Compound	Space group	Case	measured	Theory	Remark	Result
Ca₃InP₃	Pnma, #62	calcium vacancy defect, site 4c at 0.27 0.25 0.29	-	r²SCAN with HSE06 band edges	further charges may be stable	number of unpaired electrons in the +2 charge state 0.00; number of unpaired electrons in the -1 charge state 1; number of unpaired electrons in the -2 charge state 0.00
BaHf₂As₂	I4/mmm, #139	-	-	PET-MAD-S 1.6 (machine-learned potential)	-	formation energy from the elements -0.97 eV atom⁻¹
BiSiTe₃	P-31m, #162	-	-	r²SCAN+rVV10	-	E(VB) − E(VB−1) 0.53 eV
TlBa6I5	C2/m	-	-	r²SCAN+rVV10	-	minimum Tl–Ba interatomic distance 3.35 Å; minimum Ba–I interatomic distance 3.51 Å
AuSn	R-3m	-	AuSn (P63/mmc): volume 22.35 Å³/atom (diffraction)	WC	-	volume 22.5 A^3/atom
NbW₂S₅Te	Cm, #8	-1.5% biaxial strain in the (010) plane	-	vdW-DF	-	density of states within about 0.2 eV of the Fermi energy 0.368 states/eV per atom
Ge₂₇Sb₃₃Te₄₀ glass	-	-	-	r²SCAN+rVV10	a learned potential made the glass; this method failed its lab check; its conductivities tend to be low	Allen–Feldman (AF) thermal conductivity at room temperature 0.154 W/m·K; Dth at room temperature 0.123 mm²/s
Nb3Ru4Cu	I4/mmm	-	-	r²SCAN	-	B0 245 GPa